formula & space group & case & functional & remark & result & experiment \\
\hline
ScRh4Zn3 & R-3m, no. 166 & - & DFT (r2SCAN) & - & colour CIELAB (L*) 76; colour CIELAB (a*) 2; colour CIELAB (b*) 3; colour CIELAB (C*) 4 & - \\
AgBi2CuO2Se2 & P-4m2, no. 115 & p-type transport & r2SCAN + spin-orbit coupling & The undoped crystal's own electrons and holes change the coefficient by 10 μV/K or more up to 10¹⁹ per cm³ at 600 K and up to 10²⁰ at 900 K, and the second set's often at heavier doping and lower temperature too. Those values, of which some even have their sign reversed, hang on the gap, and on giving electrons and holes the same relaxation time. r2SCAN usually makes a gap too narrow. HSE06 gives these bands a gap of 0.83 eV & Seebeck coefficient at 600 K (doping 1e+18 per cm³) -50 μV/K; Seebeck coefficient at 600 K (doping 1e+19 per cm³) 452 μV/K; Seebeck coefficient at 600 K (doping 1e+20 per cm³) 330 μV/K; Seebeck coefficient at 600 K (doping 1e+21 per cm³) 153 μV/K & - \\
PrZnSn & P6_3/mmc, no. 194 & - & DFT (r2SCAN) & - & interband ε2 (3 eV) 15; interband ε2 (5 eV) 8.5 & - \\
ScZrTe & P4/nmm, no. 129 & - & DFT (r2SCAN) & - & elastic constant (C11) 110 GPa; elastic constant (C12) 103 GPa; elastic constant (C13) 57.5 GPa; elastic constant (C33) 159 GPa; elastic constant (C44) 31.7 GPa; elastic constant (C66) 82.8 GPa & - \\
ZrTa3C4 & Pm-3m & - & DFT (r2SCAN) & - & interband ε2 (3 eV) 5.9; interband ε2 (5 eV) 14 & - \\
NbIr4Al & F-43m, no. 216 & - & DFT (r2SCAN) & - & computed band gap 0.0 eV & - \\
HfZrPd6 & P4/mmm & - & hybrid DFT (HSE06) & doubtful: the average over energy may be far from the value at the Fermi level itself, and can even change the other way & density of states within about 0.4 eV of the Fermi level 0.413 states/eV per atom & - \\
Ra2Cu2Cm2Ti2O11 & P4/mmm, no. 123 & - & r2SCAN+U & - & mean Bader charge (Ra) 1.62 e; mean Bader charge (Cu) 1.08 e; mean Bader charge (Cm) 2.14 e; mean Bader charge (Ti) 2.37 e; mean Bader charge (O) -1.31 e & - \\
Ca2BeAsP & Cmc2_1, no. 36 & - & r2SCAN+rVV10 & - & density 2.98 g/cm³; energy above competing phases 43 meV/atom; cohesive energy 4.09 eV/atom & - \\
body-centered cubic Ta & - & -1% uniaxial strain along [001] & hybrid DFT (HSE06) & - & computed band gap 0.0 eV & unstrained Ta (Im-3m): band gap = 0 eV (a metal, no gap) \\
alpha-Al2O3 & R-3c, no. 167 & Ge–Si defect pair (Ge_Al–Si_Al) & hybrid DFT (HSE06) & shallow levels aren't counted & highest stable charge 2 e; lowest stable charge -2 e & - \\
ScAg2Zn & Fm-3m, no. 225 & - & DFT (PBEsol) & - & lowest optical phonon at the zone centre (negative if imaginary) 97.78 cm⁻¹ & - \\
Ca2CuAuZn4Sn2 & Amm2, no. 38 & - & hybrid DFT (HSE06) & - & computed band gap 0.0 eV & - \\
LaPtGe2 & Cmcm, no. 63 & - & DFT (r2SCAN) & - & superconducting gap 0.14 meV; gap spread 56 %; London penetration depth 55 nm; coherence length 650 nm; Sommerfeld coefficient with phonon enhancement 5.0 mJ/(K² mol of formula units); states of both spins at Fermi level 0.35 per eV per atom & - \\
Cu2IrO5 & C2/c & - & DFT (r2SCAN) & without LO-TO splitting & top optical phonon 695 cm⁻¹ & - \\
In2SiSe & I-42d, no. 122 & - & DFT (r2SCAN) & - & net moment 0.0 μB per atom & - \\
chalcopyrite ZnSiP2 & I-42d, no. 122 & -3% uniaxial strain along [110] & DFT (r2SCAN) & - & lowest optical phonon at the zone centre (negative if imaginary) 107.9 cm⁻¹; mean electronic relative permittivity 9.548; long-wavelength refractive index (mean over directions) 3.090 & unstrained ZnSiP2 (I-42d): electronic permittivity = 9.68 (along c, 300 K, infrared reflectivity), refractive index = 3.31 (at 600 nm, in the basal plane, 300 K) \\
TaNi2P & Pnma, no. 62 & - & DFT (r2SCAN) & - & field gradient Vzz (Ta) -4.87 ×10²¹ V/m²; field gradient's asymmetry (Ta) 0.45; quadrupole coupling size (Ta) 373 MHz; highest NQR line (Ta) 78.2 MHz; field gradient Vzz (P) 2.70 ×10²¹ V/m²; field gradient's asymmetry (P) 0.17 & - \\
La2W2C3 & P2_1/c, no. 14 & - & DFT (r2SCAN) & - & states at the Fermi level 0.40 per eV per atom & - \\
Sm2(CN2)3 & C2/m, no. 12 & - & DFT (r2SCAN) & - & elastic constant (C44) 22.4 GPa; elastic constant (C55) 28.3 GPa; elastic constant (C66) 37.3 GPa; elastic constant (C15) 13.0 GPa; elastic constant (C25) 5.4 GPa; elastic constant (C35) 8.5 GPa & - \\
CsGdMgTe3 & Cmcm & - & r2SCAN+rVV10 & - & distance to the next valence band of its spin 0.01 eV & - \\
ML GeSe in contact with Rh (111) & - & - & r2SCAN+rVV10 & the sheet didn't stay whole & unrelaxed work of separation 2.67 J/m²; spacing 2.08 Å; work function of the contact 5.20 eV; change of vacuum level on adding the sheet -0.903 eV & - \\
ZrTaC2 & Pmmn, no. 59 & - & DFT (r2SCAN) & - & density of states within about 0.2 eV of the Fermi level 0.259 states/eV per atom & - \\
Ba2AgSi3 & Fddd, no. 70 & Si monovacancy (V_Si), site 32h at 0.11 0.3 0.88, in the growth that favours it most & r2SCAN with HSE06 band edges & further charges may be stable & formation energy with Fermi level at valence band top (charge +1) 1.41 eV; formation energy with Fermi level at valence band top (charge 0) 1.54 eV & - \\
K2AgRhH6 & P-3m1 & - & DFT (r2SCAN) & - & mean electron mass 0.63 electron masses & - \\
Ca3NiAl3Si2 & P-62m, no. 189 & (10-10)-oriented surface, 5.9 Å film & DFT (r2SCAN) & - & mean distance to the nearest neighbour 2.737 Å; distance between the film's outermost nuclei 5.145 Å; shortest distance between two atoms 2.638 Å & - \\
Si2N2O & Cmc2_1, no. 36 & +3% biaxial strain in the (001) plane & DFT (PBEsol) & - & energy relative to the unstrained cell 23.43 meV/atom; mean in-plane stress, positive in tension 10.66 GPa & - \\
In4NP2As & Pm & -1% biaxial strain in the (100) plane & DFT (r2SCAN) & - & lattice constant a 6.650 Å; lattice constant b 3.989 Å; lattice constant c 6.967 Å; density 5.483 g/cm³; mean distance to the nearest neighbour 2.369 Å; shortest distance from As to its first shell of neighbours 2.603 Å & - \\
PtSeTe on Mo0.75W0.25Se2 & - & - & r2SCAN+rVV10 & - & binding energy 15.90 meV/Å²; spacing 3.658 Å; interface dipole -0.091 eV & - \\
Sc6P2Te3S & C2/m, no. 12 & - & DFT (r2SCAN) & - & interband ε2 (0.5 eV) 35; interband ε2 (0.75 eV) 9.7; interband ε2 (1 eV) 4.1; interband ε2 (1.25 eV) 5.0; interband ε2 (1.5 eV) 7.3; interband ε2 (2 eV) 10 & - \\
La2PdCu6Al3 & P2/m, no. 10 & - & DFT (r2SCAN) & - & resistivity times mean free path along worst axis 20.0 ×10⁻¹⁶ Ω m² & - \\
BaSr3S4 & P4/mmm & - & MGGAC & - & computed band gap 3.1 eV & - \\